Crystal  Space group  Case  Theory  Remark  Result  experiment
tetragonal Rb<sub>2</sub>MgCl<sub>4</sub>  I4/mmm  -  r2SCAN+rVV10  without LO-TO splitting  highest zone-center phonon 299 cm-1  -
trigonal Ca<sub>2</sub>PbF<sub>6</sub>  P-3m1  -  PBE  -  lattice constant a 4.014 Å; lattice constant c 9.836 Å; density 4.855 g/cm³; mean distance to the nearest neighbour 2.386 Å; shortest distance from Pb to its first shell of neighbours 2.522 Å; longest distance from Pb to its first shell of neighbours 2.632 Å  -
LiTa(BO3)2  R-3  -  r2SCAN  -  magnetic moment 0.00 μB/atom  -
hexagonal close-packed Mg  -  -  r2SCAN  -  lowest optical phonon at the zone centre (negative if imaginary) 133.7 cm⁻¹; resistivity from phonons at 300 K (in the basal plane) 4.390 μΩ cm; resistivity from phonons at 300 K (along c) 3.725 μΩ cm; electrons' mean free path at 300 K 26.91 nm  resistivity 4.5 μΩ cm (hcp, in the basal plane, 293 K), resistivity 3.94 μΩ cm (single crystal, along c, 300 K)
tetragonal BiN  P4/nmm  -  r2SCAN+rVV10  -  volume 19.4 Å³/atom  -
rhombohedral MgGeO<sub>3</sub>  R-3c  -  PBEsol  doubtful  hole mass (harmonic mean over directions) 1.037 m_e  -
cubic Be<sub>4</sub>SeS<sub>3</sub>  P-43m  -  PBE+D3  -  calculated band gap 2.66 eV  -
c-BAs  -  +2.4% (001) biaxial strain, out-of-plane dimension fixed  PBE+D3  -  calculated smallest direct gap 2.967 eV  unstrained BAs (zinc blende, F-43m): smallest direct gap 4.12 eV (300 K, spectroscopic ellipsometry)
trigonal WSiC<sub>2</sub>  P3m1  -  PET-MAD-S 1.6 (machine-learned potential)  -  bulk modulus 237 GPa  -
zinc-blende ZnS  -  -  PBE  -  volume 20.1 Å³/atom  volume 20.51 Å³/atom (diffraction)
Cs<sub>2</sub>AgSbCl<sub>6</sub> double perovskite  -  -  PBEsol  -  lowest optical phonon at the zone centre (negative if imaginary) 20.21 cm⁻¹; mean electronic relative permittivity 4.859; long-wavelength refractive index (mean over directions) 2.204; birefringence (extraordinary less ordinary index) 0.000  -
1T-PtSe<sub>2</sub>  -  isolated sheet, 1 monolayer  r2SCAN  doubtful: it includes the strain energy of another functional's geometry  cleavage energy -0.06 J/m2  -
Ga<sub>19</sub>In<sub>17</sub>N<sub>36</sub>:Ca (thickness 1000 nm, background doping 7e16 cm⁻³)  -  -  VASP (HSE06 on PBE+U geometries)  -  level above the valence edge 0.5124 eV; open-circuit voltage 1.28 V; log10 of the dark current -20.8 A/cm²  -
monoclinic NiFeVO<sub>5</sub>  C2/c  -  r2SCAN+U  -  density 4.25 g/cm³; energy above competing phases 41 meV/atom  -
hexagonal Ru<sub>2</sub>PtNi  P-6m2  -  SCAN  doubtful: the average over energy may be far from the value at the Fermi level itself, and can even change the other way  density of states within about 0.2 eV of the Fermi level 1.103 states/eV per atom  -
rock-salt ScAs  -  -  r2SCAN  -  density of states within about 0.2 eV of the Fermi level 0.109 states/eV per atom; Drude plasma energy (mean over directions) 2.600 eV; resistivity times mean free path, ρλ (mean over directions) 52.49 10⁻¹⁶ Ω m²  -
orthorhombic CsRbBr<sub>5</sub>Cl  Pmn2<sub>1</sub>  -  r2SCAN+rVV10  -  density 3.89 g/cm³; energy above competing phases 5 meV/atom; cohesive energy 2.43 eV/atom  -
tetragonal BaPt<sub>2</sub>Ga<sub>2</sub>  I4/mmm  -  r2SCAN, for the best-conducting or the mean polarisation  -  energy of the lowest plasmon for the best-conducting or the mean polarisation 12.05 eV  -
cubic Na<sub>3</sub>SbSe<sub>4</sub>  I-43m  +0.5% biaxial strain parallel to (001)  revPBE  -  energy relative to the unstrained cell 0.134 meV/atom; mean in-plane stress, positive in tension 0.143 GPa  -
tetragonal HfVSi  P4/nmm  -  PBE  -  formation energy -0.73 eV/atom  -
GaP doped to 10^17.7 cm⁻³ with magnesium, grown at 700 °C in 10^−2 bar of hydrogen with the anion chemical potential a fraction 0.2 of the way from the anion-poor to the anion-rich limit, and subsequently annealed at 500 °C  -  -  VASP (PBEsol with hybrid band edges)  -  log10 of the holes per cm³ 17.33; acceptor level 0.0392 eV; supersaturation 0.212 eV  -
trigonal Ti<sub>2</sub>CoCuSn<sub>2</sub>  P3m1  -  PBEsol  doubtful  density of states within about 0.2 eV of the Fermi level 0.224 states/eV per atom  -
orthorhombic LiBO<sub>2</sub>  Pna2<sub>1</sub>  -  PBE  -  formation energy -2.38 eV/atom  LiBO2 (monoclinic, P21/c): formation enthalpy -1018 kJ/mol
half-Heusler TiRhSb  F-43m  -  r2SCAN  -  hole mass in the heaviest direction 0.94 mₑ; holes' distance to the next band at their edge 0.00 eV; electrons' least distance to the next band, among the states near their edge 0.15 eV; holes' least distance to the next band, among the states near their edge 0.00 eV  -
trigonal Bi<sub>2</sub>Br<sub>3</sub>Cl<sub>3</sub>  P-3  -  r2SCAN+rVV10  -  density 5.37 g/cm³; energy above competing phases 24 meV/atom; cohesive energy 2.68 eV/atom  -
CH<sub>3</sub>NH<sub>3</sub>GeCl<sub>3</sub> perovskite  R3m  -  GW (G0W0@HSE06)  -  calculated band gap 5.05 eV  -
trigonal Co<sub>2</sub>Ga<sub>3</sub>  P-3m1  -  r2SCAN  -  density 8.06 g/cm³; energy above competing phases 33 meV/atom; cohesive energy 3.76 eV/atom; states at Fermi level 0.62 per eV per atom  -
rhombohedral Ca<sub>2</sub>MnZnSb<sub>2</sub>F<sub>2</sub>  R3m  -  r2SCAN  -  density-of-states mass of the electrons 1.07 mₑ; electron mass in the lightest direction 0.95 mₑ; electron mass in the heaviest direction 2.23 mₑ; electrons' distance to the next band at their edge 0.18 eV; density-of-states mass of the holes 1.44 mₑ; hole mass in the lightest direction 0.37 mₑ  -
Cr3Si-type Mo<sub>3</sub>Si  -  -  PBEsol  -  bulk modulus 269 GPa  -
cubic FeO(OH)  P2<sub>1</sub>3  -  r2SCAN  -  density 4.70 g/cm³; energy above competing phases 113 meV/atom; cohesive energy 4.50 eV/atom  FeO(OH) (α (goethite), Pnma): density 4.269 g/cm³ (X-ray)
cubic perovskite CsCaF<sub>3</sub>  -  under an applied pressure of 6 GPa  PBEsol  -  lowest optical phonon at the zone centre (negative if imaginary) 110.7 cm⁻¹; mean lattice thermal conductivity at 300 K 2.916 W/(m K); mean lattice thermal conductivity at 300 K with a single isotope of each element 2.926 W/(m K)  -
WGe2  I4/mmm  -  r2SCAN  -  density 12.03 g/cm³; energy above competing phases 141 meV/atom; states at Fermi level 0.20 per eV per atom  density 12.1 g/cm³ (MoSi2 type, X-ray density, Ge-rich limit of homogeneity range, X-ray powder diffraction)